DFT results

orthorhombic Li2CuO2 (Immm) / r2SCAN / vibrational entropy (50 K): 3.0 J/(mol K) / vibrational entropy (100 K): 13.5 J/(mol K) / vibrational entropy (200 K): 45.5 J/(mol K) / vibrational entropy (298 K): 77.5 J/(mol K) / vibrational entropy (600 K): 151.0 J/(mol K) / vibrational entropy (1000 K): 211.5 J/(mol K)
hexagonal AlB2 (P6/mmm) / r2SCAN / vibrational entropy (50 K): 0.6 J/(mol K) / vibrational entropy (100 K): 4.5 J/(mol K) / vibrational entropy (200 K): 20.1 J/(mol K) / vibrational entropy (298 K): 36.0 J/(mol K) / vibrational entropy (600 K): 75.9 J/(mol K) / vibrational entropy (1000 K): 110.7 J/(mol K) [lab value: standard entropy = 34.73 J/(mol K) (298.15 K)]
monoclinic YScGe2O7 (C2) / r2SCAN / vibrational entropy (50 K): 13 J/(mol K) / vibrational entropy (100 K): 51 J/(mol K) / vibrational entropy (200 K): 135 J/(mol K) / vibrational entropy (298 K): 207 J/(mol K) / vibrational entropy (600 K): 367 J/(mol K) / vibrational entropy (1000 K): 499 J/(mol K)
tetragonal ordered ZnTe0.25Se0.5S0.25 (I-42m) / r2SCAN / vibrational entropy (50 K): 9.2 J/(mol K) / vibrational entropy (100 K): 26.0 J/(mol K) / vibrational entropy (200 K): 52.8 J/(mol K) / vibrational entropy (298 K): 71.2 J/(mol K) / vibrational entropy (600 K): 104.8 J/(mol K) / vibrational entropy (1000 K): 130.2 J/(mol K)
tetragonal FeSb2O6 (P42/mnm) / r2SCAN+U / vibrational entropy (50 K): 5.4 J/(mol K) / vibrational entropy (100 K): 29.7 J/(mol K) / vibrational entropy (200 K): 93.6 J/(mol K) / vibrational entropy (298 K): 152.1 J/(mol K) / vibrational entropy (600 K): 283.5 J/(mol K) / vibrational entropy (1000 K): 392.4 J/(mol K)
tetragonal Ba3Sc2O5F2 (I4/mmm) / r2SCAN / vibrational entropy (50 K): 30 J/(mol K) / vibrational entropy (100 K): 98 J/(mol K) / vibrational entropy (200 K): 224 J/(mol K) / vibrational entropy (298 K): 319 J/(mol K) / vibrational entropy (600 K): 511 J/(mol K) / vibrational entropy (1000 K): 660 J/(mol K)
hexagonal CaAl9ZrO15(BO3) (P63/m) / r2SCAN / vibrational entropy (50 K): 9 J/(mol K) / vibrational entropy (100 K): 48 J/(mol K) / vibrational entropy (200 K): 192 J/(mol K) / vibrational entropy (298 K): 354 J/(mol K) / vibrational entropy (600 K): 759 J/(mol K) / vibrational entropy (1000 K): 1113 J/(mol K)
LaNiO3 (R-3c) / r2SCAN+U / vibrational entropy (50 K): 7.0 J/(mol K) / vibrational entropy (100 K): 27.0 J/(mol K) / vibrational entropy (200 K): 72.5 J/(mol K) / vibrational entropy (298 K): 110.5 J/(mol K) / vibrational entropy (600 K): 189.0 J/(mol K) / vibrational entropy (1000 K): 250.5 J/(mol K)
tetragonal AgMg2AlTe4 (I-42m) / r2SCAN+rVV10 / vibrational entropy (50 K): 62.4 J/(mol K) / vibrational entropy (100 K): 137.6 J/(mol K) / vibrational entropy (200 K): 245.6 J/(mol K) / vibrational entropy (298 K): 318.4 J/(mol K) / vibrational entropy (600 K): 453.6 J/(mol K) / vibrational entropy (1000 K): 554.4 J/(mol K)
Li2BaSiO4 (P63cm) / r2SCAN / vibrational entropy (50 K): 14.4 J/(mol K) / vibrational entropy (100 K): 41.6 J/(mol K) / vibrational entropy (200 K): 98.4 J/(mol K) / vibrational entropy (298 K): 148.0 J/(mol K) / vibrational entropy (600 K): 261.6 J/(mol K) / vibrational entropy (1000 K): 356.8 J/(mol K)
PtTe (R-3m) / r2SCAN+rVV10 / vibrational entropy (50 K): 14.0 J/(mol K) / vibrational entropy (100 K): 35.2 J/(mol K) / vibrational entropy (200 K): 65.0 J/(mol K) / vibrational entropy (298 K): 83.8 J/(mol K) / vibrational entropy (600 K): 118.2 J/(mol K) / vibrational entropy (1000 K): 143.4 J/(mol K) [lab value: standard entropy = 81.22 J/(mol K) (298.15 K, third-law entropy from heat capacity)]
orthorhombic BaZnMnSe3 (Cmcm) / r2SCAN+rVV10 / vibrational entropy (50 K): 37.2 J/(mol K) / vibrational entropy (100 K): 100.8 J/(mol K) / vibrational entropy (200 K): 189.6 J/(mol K) / vibrational entropy (298 K): 246.6 J/(mol K) / vibrational entropy (600 K): 349.2 J/(mol K) / vibrational entropy (1000 K): 425.4 J/(mol K)